Calculated properties

Task: estimate the HSE06 result for Cd3SbI3 (space group Amm2, no. 38).
Answer: calculated band gap 1.5 eV

Q: What does PET-OMat-S (machine-learned potential) give for W4AlS8 (space group F-43m)?
A: The longitudinal speed of sound in a polycrystal is 4.500 km/s, the transverse speed of sound in a polycrystal is 2.377 km/s and the elastic Debye temperature is 301.6 K.

Task: estimate the r2SCAN result for ZrNbNi6 (space group P-6m2, no. 187).
Answer: net moment 0.0 μB per atom

Q: What does PBEsol give for GaAl2N3 (space group P3m1) (-3% biaxial strain in the (0001) plane)?
A: The strain normal to the (0001) plane is 1.258 %.

Task: estimate the r2SCAN result for ZrGa2 (space group Cmmm, no. 65).
Answer: calculated band gap 0.0 eV

Q: What does r2SCAN give for VTaNb2C4 (space group I-4m2, no. 119)?
A: The volume is 11 Å³ per atom.

Q: What does GFN1-xTB (tight binding) give for 3C-carborundum (uniaxial strain ε = -0.75% along [110])?
A: The volume is 11 Å³ per atom.
Measurements on unstrained SiC (F-43m) find a volume of 10.35 Å³/atom (diffraction).

Task: estimate the r2SCAN+rVV10 result for CaZn2P2 (space group P-3m1, no. 164).
Answer: energy of formation -0.8 eV per atom

Task: estimate the r2SCAN+SOC result for HfTiWC2 (space group R3m, no. 160) (remark: doubtful: it includes the strain energy of another functional's geometry).
Answer: energy of formation -0.7 eV per atom

Q: What does r2SCAN+U give for NaFe2O3 (space group C2, no. 5)?
A: The density is 4.78 g/cm³ and the energy above competing phases is 32 meV/atom.

Task: estimate the PET-OMAD-S (machine-learned potential) result for SnMoSe4 (space group I-4, no. 82).
Answer: elastic constant C11 18.58 GPa, elastic constant C12 10.94 GPa, elastic constant C13 12.31 GPa, elastic constant C33 24.91 GPa and elastic constant C44 -11.43 GPa

Task: estimate the rev-vdW-DF2 result for a sheet of MnGeCl6 (space group R3) (2 layers).
Answer: cleavage energy 0.2 J/m²

Q: What does G0W0 with the Bethe-Salpeter equation (from r2SCAN) give for double perovskite cesium sodium indium chloride?
A: The calculated optical gap by G0W0 and the Bethe-Salpeter equation is 5.19 eV, the energy of the lowest direct exciton by G0W0 and the Bethe-Salpeter equation is 5.19 eV and the calculated binding energy of the exciton that the optical gap counts is 1.04 eV.
As measured, it has an optical gap of 4.9 eV (powder, UV-vis absorption).

Task: estimate the r2SCAN result for Al2(HPO4)(H2PO4)(PO4) (space group P1).
Answer: electronic permittivity by r2SCAN 2.14

Task: estimate the HSE06 result for LiHgSeBr (space group Pmm2).
Answer: calculated least direct gap 1.24 eV, density 5.47 g/cm³ and energy above competing phases 36 meV/atom

Q: What does r2SCAN give for MgAgAs-type ScAuSn?
A: The shear modulus is 51 GPa and the Young's modulus is 131 GPa.

Q: What does r2SCAN+rVV10 give for Cs2KLuCl6 (space group Fm-3m)?
A: The bulk modulus is 22 GPa.

Task: estimate the PBEsol result for Ti2NbCN2 (space group I4mm, no. 107) (remark: without LO-TO splitting).
Answer: top optical phonon 672 cm⁻¹

Q: What does LAK give for NiAs-type PtSb?
A: The volume is 22 Å³ per atom.
Measurements on it find a volume of 20.20 Å³/atom (diffraction).

Q: What does RPBE against the same structure give for PbMnO3 (lead manganite) (space group R-3m, no. 166) (compare: structure)?
A: The energy in RPBE above the lower structure in its try's report is 93 meV per atom.

Q: What does rev-vdW-DF2 give for CsBiF4 (space group P2_1/c, no. 14)?
A: The volume is 18 Å³ per atom.

Q: What does r2SCAN give for SrB2C6 (space group P6/mmm, no. 191)?
A: The density is 2.68 g/cm³, the energy above competing phases is 6 meV/atom, the cohesive energy is 6.88 eV/atom and the states at Fermi level is 0.02 per eV per atom.

Task: estimate the revPBE result for NiB (space group Cmcm) (at 12 GPa).
Answer: calculated band gap 0.0 eV
Experiment gives NiB (Cmcm) at ambient pressure a band gap of 0 eV (metallic, no gap).

Q: What does PBEsol+D3 give for Ca2ZnAs2 (space group I4/mmm) (remark: doubtful: the cell is unstable against strain in DFT)?
A: The elastic constant C11 is 88.60 GPa, the elastic constant C12 is 37.65 GPa, the elastic constant C13 is 5.57 GPa, the elastic constant C33 is 97.83 GPa and the elastic constant C44 is -94.99 GPa.

Q: What does r2SCAN give for W3Ni3SiP2 (space group P-62m, no. 189)?
A: The energy above competing phases is 70 meV/atom.

Task: estimate the r2SCAN result for Fe2Co4GaSi (space group I4_1/amd, no. 141).
Answer: net moment 1.4 μB per atom

Q: What does PET-MAD-S 1.6 (machine-learned potential) give for antiperovskite Na3OCl (+1.5% equibiaxial strain in (001))?
A: The volume is 18 Å³ per atom.
As measured, unstrained Na3OCl (Pm-3m) has a volume of 18.18 Å³/atom (diffraction).

Task: estimate the r2SCAN result for ScH (scandium monohydride) (space group P4_2/mmc, no. 131) (remark: the magnetic order is undecided).
Answer: largest atomic moment 0.04 μB, magnetisation 0.06 T, size of the spin polarisation at Fermi level 2 % and lead of parallel spins over the best other order 4 meV per magnetic atom

Q: What does LDA give for Ba2CuO2Cl (space group R-3m, no. 166) (remark: doubtful: it includes the strain energy of another functional's geometry)?
A: The energy of formation is -2.3 eV per atom.

Q: What does HSE06 give for Rb2SeBr6 (space group Fm-3m)?
A: The calculated band gap is 2.4 eV.

Task: estimate the PBEsol result for GaBPSb (space group P3m1, no. 156) (+3% equibiaxial strain in (0001)).
Answer: lowest optical phonon at the zone centre (negative if imaginary) 70.71 cm⁻¹, mean lattice thermal conductivity at 300 K 52.58 W/(m K), lattice thermal conductivity across the c axis at 300 K 56.79 W/(m K), lattice thermal conductivity along the c axis at 300 K 44.16 W/(m K) and mean lattice thermal conductivity at 300 K with a single isotope of each element 55.40 W/(m K)

Q: What does r2SCAN give for TlRa2TaO6 (space group Fm-3m, no. 225)?
A: The hole mass in the heaviest direction is 0.87 mₑ, the holes' distance to the next band at their edge is 0.34 eV, the electrons' least distance to the next band, among the states near their edge is 2.15 eV, the holes' least distance to the next band, among the states near their edge is 0.00 eV, the distance from the electrons' edge to the other spin's is 0.00 eV and the distance from the holes' edge to the other spin's is 0.00 eV.